DFT results

According to DFT (PBEsol), Hf2ZnC [P63/mmc] has a lowest optical phonon frequency at Γ (imaginary shown as negative) of 32.97 cm-1, a basal-plane ρe-ph at 300 K of 32.02 μΩ-cm, a ρc (phonon-limited, 300 K) of 131.0 μΩ-cm, an electron-phonon mass enhancement parameter λ of 0.657 and an average distance an electron travels between collisions at 300 K of 3.688 nm. At the DFT-LDA level, CaGe [Cmcm] shows a lowest optical phonon frequency at Γ (imaginary shown as negative) of 92.70 cm-1. At the r2SCAN meta-GGA level, BaYF5 [P4/mmm] (-2.25% biaxial strain in the (001) plane, other dimensions held) shows a lowest optical phonon frequency at Γ (imaginary shown as negative) of 102.2 cm-1, an average high-frequency dielectric constant of 2.588, an isotropically averaged refractive index n(λ → ∞) of 1.609 and a birefringence Δn (ne − no) of -0.021. According to DFT (PBEsol), Al1 As3 Ga3 P1 [No. 38] (-0.75% biaxial strain in the (001) plane) has a lowest optical phonon frequency at Γ (imaginary shown as negative) of 57.61 cm-1. According to DFT (PBEsol), Ba1 Cd1 Ni2 [No. 166] has a lowest optical phonon frequency at Γ (imaginary shown as negative) of 51.27 cm-1. At the vdW-DF2 level, chalcopyrite ZnGeP2 [I-42d] shows a lowest optical phonon frequency at Γ (imaginary shown as negative) of 92.45 cm-1. According to DFT (PBEsol), Mg2 O4 Si1 [No. 164] (+2.4% uniaxial strain along [11-20]) has a lowest optical phonon frequency at Γ (imaginary shown as negative) of 146.5 cm-1, an average high-frequency dielectric constant of 2.892 and an isotropically averaged refractive index n(λ → ∞) of 1.700. When unstrained Mg2 O4 Si1 (forsterite) is measured, the refractive index is 1.67 (at 589 nm, single value for birefringent crystal). At the DFT (PBEsol) level, Mo2 Nb1 Si4 Ti1 [No. 6] shows a lowest optical phonon frequency at Γ (imaginary shown as negative) of 146.6 cm-1, an electron-phonon mass enhancement parameter λ of 0.499 and an average distance an electron travels between collisions at 300 K of 2.808 nm. At the HSE06 hybrid DFT level, Co1 Ge1 Mg1 [No. 129] (+0.75% biaxial strain in the (001) plane) shows a lowest optical phonon frequency at Γ (imaginary shown as negative) of 148.6 cm-1. According to r2SCAN meta-GGA, Ag1 Au2 In2 Ni1 [No. 5] has a lowest optical phonon frequency at Γ (imaginary shown as negative) of 31.51 cm-1. At the rVV10 level, Ge1 Hf2 S4 Se2 [No. 8] shows a lowest optical phonon frequency at Γ (imaginary shown as negative) of -53.65 cm-1. According to PET-MAD-S 1.6+D3(BJ) (machine-learned potential), Ca1 Cs1 F1 H2 [No. 123] has a lowest optical phonon frequency at Γ (imaginary shown as negative) of 99.13 cm-1. At the DFT (PBEsol) level, Ge1 N4 Sc2 Zn1 [No. 82] (+1.6% biaxial strain in the (110) plane) shows a lowest optical phonon frequency at Γ (imaginary shown as negative) of 167.5 cm-1, an average high-frequency dielectric constant of 6.695 and an isotropically averaged refractive index n(λ → ∞) of 2.587. According to DFT (PBEsol), Na1 Nb1 O3 [No. 99] (remark: doubtful: two programs disagree under PBEsol) has a lowest optical phonon frequency at Γ (imaginary shown as negative) of -49.75 cm-1. At the r2SCAN meta-GGA level, Ba1 Se3 [No. 113] (at 1.5 GPa) shows a lowest optical phonon frequency at Γ (imaginary shown as negative) of 63.86 cm-1, a κl,avg (300 K) of 1.437 W m⁻¹ K⁻¹, a phonon thermal conductivity perpendicular to the c-axis at 300 K of 1.450 W m⁻¹ K⁻¹, a c-axis κ_lat at 300 K of 1.411 W m⁻¹ K⁻¹ and a lattice thermal conductivity (κxx + κyy + κzz)/3 at 300 K with one isotope per element of 1.448 W m⁻¹ K⁻¹. In experiments on Ba1 Se3 (P-421m) at ambient pressure, the thermal conductivity is 1.07 W/(m K) (polycrystal, 295 K, total thermal conductivity of a semiconductor). According to HSE03, La2 Ni1 Te1 [No. 166] has a lowest optical phonon frequency at Γ (imaginary shown as negative) of 57.50 cm-1.